Formula & Space group & System & Functional & Remark & Result & measured \\
\hline
tetragonal YRh$_4$P$_2$ & P4$_2$/mnm, No. 136 & - & r²SCAN & - & interband part of Im ε(ω) at a photon energy of 3 eV 9.7; interband part of Im ε(ω) at a photon energy of 5 eV 8.2 & - \\
orthorhombic Ag$_5$Pd$_5$Sn$_2$ & Pmmm, No. 47 & superlattice period 1 + 1 & LAK & - & theoretical band-gap energy 0.00 eV & - \\
hcp Tl (0001) on fcc Au (111) & - & - & r2SCAN+rVV10 & - & ideal work of separation 1.64 J/m^2; minimum atom–atom distance between film and substrate 2.80 angstrom; contact potential V$_c$ -1.58 eV & - \\
monoclinic La$_6$PTe$_5$ & C2/m, No. 12 & - & r2SCAN+rVV10 & - & intraband plasma frequency 2.94 eV; root mean square (RMS) electron velocity on the Fermi surface 4.47 ×10⁵ m/s; electrical resistivity times electron MFP 26.5 ×10⁻¹⁶ Ω m²; smallest intraband plasma frequency 2.63 eV; largest principal value of ω$_p$ 3.15 eV; ρλ product along the best axis 23.6 ×10⁻¹⁶ Ω m² & - \\
rhombohedral AlSiSe & R$\bar{3}$m, No. 166 & mobile electrons & HSE06 + spin-orbit coupling & - & (S²σ/τ)_max at T = 300 K 12 ×10¹⁰ W/(m K² s); (S²σ/τ)_max at T = 600 K 31 ×10¹⁰ W/(m K² s); (S²σ/τ)_max at T = 900 K 52 ×10¹⁰ W/(m K² s) & - \\
tetragonal Cu$_4$TiSe$_4$ & I$\bar{4}$2m, No. 121 & - & HSE & - & theoretical minimum vertical gap between the valence and conduction bands 2.46 eV; theoretical E$_g$^SOC 2.06 eV & Cu4TiSe4 (cubic, sulvanite-related 2x2x2 superstructure, F-43c): smallest direct gap 1.31 eV (powder, diffuse reflectance), band gap 1.15 eV (film, spectroscopic ellipsometry) \\
tetragonal BaS$_3$ (001) on orthorhombic CaSc$_2$O$_4$ (001) & - & - & r2SCAN+rVV10 & - & ideal work of separation 0.690 J/m^2; minimum atom–atom distance between film and substrate 2.59 angstrom; interface dipole Δ 1.12 eV & - \\
tetragonal CoNi$_2$Zn$_4$ & I4/mmm, No. 139 & - & r²SCAN & - & Ni quadrupolar coupling magnitude 2.94 MHz; highest zero-field quadrupole resonance frequency of the Ni nuclei 1.51 MHz; zinc electric field gradient (V$_{zz}$) 6.83 ×10²¹ V/m²; (V$_{xx}$ − V$_{yy}$)/V$_{zz}$ at the Zn site 0.21; Zn quadrupolar coupling magnitude 20.2 MHz; highest zero-field quadrupole resonance frequency of the Zn nuclei 5.99 MHz & - \\
tetragonal BaRu$_2$Ga$_2$B & P4/mmm, No. 123 & - & r²SCAN & - & Ba 5d projected DOS at the Fermi level (states/eV per Ba atom) 0.43; Ru 4d projected DOS at the Fermi level (states/eV per Ru atom) 0.55; Ga 4s projected DOS at the Fermi level (states/eV per Ga atom) 0.041; Ga 4p projected DOS at the Fermi level (states/eV per Ga atom) 0.43; B 2p projected DOS at the Fermi level (states/eV per B atom) 0.097 & - \\
tetragonal Sr$_2$As & I4/mmm, No. 139 & - & r2SCAN+rVV10 & - & mean Sr Bader volume 22.8 Å^3; mean As Bader volume 47.8 Å^3 & - \\
fcc Al (111) on rock-salt CdO (100) & - & - & r2SCAN+rVV10 & this method failed a lab check: work of separation & ideal work of separation 1.63 J/m^2 & - \\
orthorhombic MgLaNO & Pca2$_1$, No. 29 & - & r²SCAN & doubtful & electron effective mass m* 1.17 m₀ & - \\
4H-Ag & - & - & r2SCAN, harmonic & - & maximum phonon wavenumber at the r2SCAN level 165 1/cm; lowest cell-doubling phonon frequency (r2SCAN, negative if imaginary) 26 1/cm; band-edge frequency ratio f$_{upper}$/f$_{lower}$ of the first phononic bandgap calculated with r2SCAN (1 if no gap exists) 1 & - \\
cubic Hf$_6$WSi & Pm$\bar{3}$, No. 200 & - & GGA-PBEsol & - & E$_{form}$ -0.05 eV atom⁻¹ & - \\
tetragonal CuAl$_2$ (101) on monoclinic ZrO$_2$ (111) & - & - & r2SCAN+rVV10 & - & minimum atom–atom distance between film and substrate 1.76 angstrom; interface dipole Δ 1.32 eV & - \\
Sr2ZnReO6 & P21/c & - & r²SCAN & - & Zn 3d orbital occupancy per atom 9.9; occupied Zn 3d band center relative to the valence band maximum -6.34 eV; Re 5d orbital occupancy per atom 4.1; occupied Re 5d band center relative to the valence band maximum -6.32 eV; O 2p orbital occupancy per atom 5.1; occupied O 2p band center relative to the valence band maximum -4.54 eV & - \\
Hf2Au & I4/mmm & - & GGA-PBEsol & - & E$_{form}$ -0.45 eV atom⁻¹ & - \\
NiGaSe2 & Pmm2 & - & GGA-PBEsol & - & density of states within about 0.4 eV of the Fermi energy 0.605 states/eV per atom; ΔE vs. I$\bar{4}$2d order -4.743 meV per atom & - \\
tetragonal Cu$_2$FeCl$_4$ & I$\bar{4}$2m, No. 121 & - & HSE & - & theoretical band-gap energy 2.94 eV & - \\
CaNi5Si2 & Immm & - & r²SCAN & - & E$_{form}$ -0.46 eV atom⁻¹ & - \\
Pbcn MgTe2O5(001) on Pn-3m Cu2O(110) & - & - & r2SCAN+rVV10 with HSE06 band edges & - & valence band offset (film relative to the substrate) -1.01 eV; conduction band offset (film relative to the substrate) 0.314 eV & - \\
orthorhombic ZnMoTeO$_6$ & P2$_1$2$_1$2, No. 18 & O self-interstitial (O$_{\mathrm{i}}$), at the chemical potential limit most favorable to the defect & r2SCAN+rVV10 with HSE06 band edges & - & defect formation energy at the valence band maximum (q = 0) 2.44 eV; defect formation energy at the valence band maximum (q = -1) 5.20 eV; defect formation energy at the valence band maximum (q = -2) 7.14 eV & - \\
trigonal TeSe$_2$ & P$\bar{3}$m1, No. 164 & hole carriers & HSE06 + spin-orbit coupling & - & thermopower S with 1e+18 carriers/cm³ at 600 K 23 μV/K; thermopower S with 1e+19 carriers/cm³ at 600 K 311 μV/K; thermopower S with 1e+20 carriers/cm³ at 600 K 274 μV/K; thermopower S with 1e+21 carriers/cm³ at 600 K 127 μV/K & - \\
trigonal TlMnGaF$_6$ & P312, No. 149 & - & r2SCAN+U & - & electron DOS mass m$_{de}$ 0.35 m₀; CB effective density of states at 300 K 5.2e+18 cm⁻³; energy offset of the next same-spin conduction band 2.26 eV; energy offset to the CBM of the other spin channel 0.25 eV; valence-band hole effective mass 8.8 m₀; hole DOS mass m$_{dh}$ 6.3 m₀ & - \\
rhombohedral CaSeO$_3$ & R$\bar{3}$, No. 148 & - & Boltzmann equation in r2SCAN & - & coherence fraction κ$_C$/(κ$_P$ + κ$_C$) at 300 K from r2SCAN BTE calculations 26.48 %; lattice thermal conductivity anisotropy ratio κ$_{max}$/κ$_{min}$ at 300 K (BTE, r2SCAN) 1.17; κ$_{lat}$ along the lowest-conductivity axis (T = 300 K, BTE, r²SCAN) 1.83 W/(m·K); r2SCAN BTE mode-averaged phonon linewidth normalized by frequency at 300 K 3.51 %; r2SCAN direction-averaged lattice thermal conductivity κ$_L$ at 300 K 1.93 W/(m·K) & - \\
Ni3Sn(PO4)4 & Pm & - & r2SCAN+U & - & stiffness coefficient c$_{46}$ 2.2 GPa & - \\
orthorhombic K$_2$PdS$_2$ & Cmc2$_1$, No. 36 & - & PET-OMat-S (machine-learned potential) & - & Voigt–Reuss–Hill shear modulus 13.05 GPa; modulus of elasticity (Hill average) 34.52 GPa; Poisson's ratio (Voigt–Reuss–Hill average) 0.323; longitudinal sound velocity v$_l$ (polycrystalline) 3.932 km s⁻¹; speed of sound (shear waves, polycrystal) 2.010 km s⁻¹; Debye temperature Θ$_D$ from the average sound velocity 227.5 K & - \\
La2Pd4Al3Ge & P-4m2 & - & r²SCAN & - & interband part of Im ε(ω) at a photon energy of 0.5 eV 89; interband part of Im ε(ω) at a photon energy of 0.75 eV 60; interband part of Im ε(ω) at a photon energy of 1 eV 36; interband part of Im ε(ω) at a photon energy of 1.25 eV 26; interband part of Im ε(ω) at a photon energy of 1.5 eV 19; interband part of Im ε(ω) at a photon energy of 2 eV 13 & - \\
tetragonal Sr$_2$Sc$_2$O$_5$ & P4/mmm, No. 123 & ε$_{biax}$ = -0.75% in the (100) plane & HSE & - & theoretical band-gap energy 3.52 eV & - \\
Ba2TiO4 & P21/c & - & r²SCAN & - & electronic contribution to the dielectric constant 3.64; ionic dielectric constant 10.9; optical index n 1.91; birefringence Δn 0.049; sub-gap reflectivity R 0.098; electronic polarizability volume 13.9 Å³ per formula unit & refractive index 1.891 (at 589 nm, least principal value) \\
monoclinic Na$_3$NdPm$_2$S$_6$ & C2/m, No. 12 & - & r²SCAN & 4f levels left out & energy above the ground-state hull 0.0 meV per atom; theoretical density 3.98 g/cm³ & - \\
orthorhombic BiO(IO$_3$) & Pca2$_1$, No. 29 & missing Bi atom (VBi) & r2SCAN+rVV10 with HSE06 band edges & - & transition level ε(2+/+) measured from the VBM 0.57 eV; transition level ε(2+/+) measured down from the CBM 2.98 eV; transition level ε(+/3-) measured from the VBM 1.21 eV; transition level ε(+/3-) measured down from the CBM 2.33 eV & - \\